DFT results

- La4Pt2Pd2As3P [C2], -2% biaxial strain in the (001) plane: MACE-MPA-0 (machine-learned potential) cell volume per atom 22.0 A^3/atom
- Ta2O5 [C2/m], at 9 GPa: PET-OMAD-S (machine-learned potential) cell volume per atom 12.8 A^3/atom [lab value: Ta2O5 (Pmmm) at ambient pressure: volume 12.73 Å³/atom (diffraction)]
- TiWC2 [R-3m]: r2SCAN cell volume per atom 10.2 A^3/atom
- SrAg2SiTe3Se [P1]: PBEsol cell volume per atom 27.9 A^3/atom
- Rb2PtRh2S4 [Fmmm]: r2SCAN cell volume per atom 24.3 A^3/atom
- Rb2NiPt2O6 [C2/m]: r2SCAN+U cell volume per atom 14.6 A^3/atom
- KIn2PuI6 [R3]: r2SCAN+U cell volume per atom 47.9 A^3/atom
- Y2Ag3BiSe6 [C2/m]: r2SCAN cell volume per atom 24.4 A^3/atom
- Y2TaNbO8 [I-4], 1 + 1 superlattice: SevenNet-0 (machine-learned potential) cell volume per atom 12.8 A^3/atom
- BaPdO3 [P63/mmc]: OFR2 cell volume per atom 14.5 A^3/atom
- MnF4 [C2/c]: r2SCAN+U+rVV10 cell volume per atom 11.4 A^3/atom
- TiCu3P2 [P21/c]: r2SCAN+rVV10 cell volume per atom 13.7 A^3/atom
- K4ZnBi2 [R-3m]: PET-OMAD-S (machine-learned potential) cell volume per atom 43.4 A^3/atom [lab value: K4ZnBi2 (C2221): volume 40.82 Å³/atom (293 K, diffraction)]
- BN [P63/mmc]: r2SCAN+rVV10 cell volume per atom 9.5 A^3/atom [lab value: volume 9.04 Å³/atom (diffraction)]
- SrPdSn4 [Cmcm]: r2SCAN cell volume per atom 26.0 A^3/atom
- Ca4Se3 [R-3m]: PBEsol cell volume per atom 28.0 A^3/atom
- LiLuFeH6 [F-43m]: r2SCAN cell volume per atom 7.6 A^3/atom
- La2NiGa8 [P4/mmm]: r2SCAN cell volume per atom 19.9 A^3/atom
- ordered GeSe0.75Te0.25 [Pm]: optPBE-vdW cell volume per atom 26.7 A^3/atom
- BaTlO3 [Pm-3m]: SCAN cell volume per atom 15.7 A^3/atom
- C8H12Br2N5ORe [P-1]: r2SCAN+rVV10 cell volume per atom 12.1 A^3/atom
- NiAs-type MoN [P63/mmc]: r2SCAN cell volume per atom 10.0 A^3/atom [lab value: MoN (P63mc): volume 10.01 Å³/atom (diffraction)]
- C18H48GeSi4 [R3]: r2SCAN+rVV10 cell volume per atom 8.8 A^3/atom
- TlMoSe2 [P63/mmc]: r2SCAN+rVV10 cell volume per atom 22.4 A^3/atom
- CsIO3 [R3m]: HSE06 cell volume per atom 21.3 A^3/atom [lab value: volume 20.37 Å³/atom (296 K, diffraction)]
- PrRhTe [F-43m]: r2SCANh cell volume per atom 24.7 A^3/atom
- RbCu2HgCl6 [P-1]: r2SCAN+U+rVV10 cell volume per atom 24.6 A^3/atom
- La5Ru2In [I4/mcm]: r2SCAN cell volume per atom 29.2 A^3/atom
- pyrite-type PdS2 [Pa-3], at 4 GPa: rMS-RPBEl cell volume per atom 16.8 A^3/atom [lab value: PdS2 (Pbca) at ambient pressure: volume 18.99 Å³/atom (diffraction)]
- SnMgTe2 [P3m1]: rVV10 cell volume per atom 35.7 A^3/atom
- CsGeP [P63mc]: r2SCAN+rVV10 cell volume per atom 28.4 A^3/atom
- BaMg2IrIn [P4/mmm]: r2SCAN cell volume per atom 27.2 A^3/atom